{"compound": "Al2 O7 Zr2", "space_group": "Fd-3m, #227", "method": "GGA-PBEsol", "remark": "without LO-TO splitting", "highest phonon wavenumber at q = 0 (without LO–TO splitting) [cm-1]": 780}
{"compound": "VCoGe", "space_group": "F-43m", "method": "r2SCAN meta-GGA", "remark": "without LO-TO splitting", "highest phonon wavenumber at q = 0 (without LO–TO splitting) [cm-1]": 300}
{"compound": "C1 Fe6 N2", "space_group": "P-31m, #162", "method": "GGA-PBEsol", "remark": "without LO-TO splitting", "highest phonon wavenumber at q = 0 (without LO–TO splitting) [cm-1]": 663}
{"compound": "Ni3 Si2", "space_group": "R-3m, #166", "method": "GGA-PBEsol", "remark": "without LO-TO splitting", "highest phonon wavenumber at q = 0 (without LO–TO splitting) [cm-1]": 462}
{"compound": "Li2In2GeS6", "space_group": "Cc", "method": "r2SCAN meta-GGA", "remark": "without LO-TO splitting", "highest phonon wavenumber at q = 0 (without LO–TO splitting) [cm-1]": 440}
{"compound": "rock-salt BaO", "system": "(001) in-plane biaxial strain of -2.4%", "method": "DFT-LDA", "remark": "without LO-TO splitting", "highest phonon wavenumber at q = 0 (without LO–TO splitting) [cm-1]": 167, "observed": "unstrained BaO (Fm-3m): highest zone-centre phonon 146 cm⁻¹ (infrared TO mode)"}
{"compound": "Cd2 Cs1 P2 Rb1", "space_group": "P4mm, #99", "system": "(001) in-plane biaxial strain of -0.8%", "method": "PBEsol0+SOC", "remark": "without LO-TO splitting", "highest phonon wavenumber at q = 0 (without LO–TO splitting) [cm-1]": 264}
{"compound": "La1 Lu5 O12 W1", "space_group": "P1, #1", "method": "PET-OMAD-S (machine-learned potential)", "remark": "without LO-TO splitting", "highest phonon wavenumber at q = 0 (without LO–TO splitting) [cm-1]": 762}
{"compound": "Cs2K2Cd4AsP3", "space_group": "Cm", "system": "at 2 GPa", "method": "CHGNet 0.3.0 (machine-learned potential)", "remark": "without LO-TO splitting", "highest phonon wavenumber at q = 0 (without LO–TO splitting) [cm-1]": 215}
{"compound": "Pt1 Ta1", "space_group": "Pmma, #51", "method": "EAM (force field)", "remark": "doubtful: it relaxed to a cell whose proportions differ from the given one's by over 8%; without LO-TO splitting", "highest phonon wavenumber at q = 0 (without LO–TO splitting) [cm-1]": 160}
{"compound": "Cu1 Mo1 Ni1 Ti3", "space_group": "I4/mmm, #139", "system": "(110) in-plane biaxial strain of +1%", "method": "CHGNet 0.3.0 (machine-learned potential)", "remark": "without LO-TO splitting", "highest phonon wavenumber at q = 0 (without LO–TO splitting) [cm-1]": 215}
{"compound": "As1 Cs2 F6 Rb1", "space_group": "Fm-3m, #225", "method": "PET-MAD-S 1.6 (machine-learned potential)", "remark": "without LO-TO splitting", "highest phonon wavenumber at q = 0 (without LO–TO splitting) [cm-1]": 459}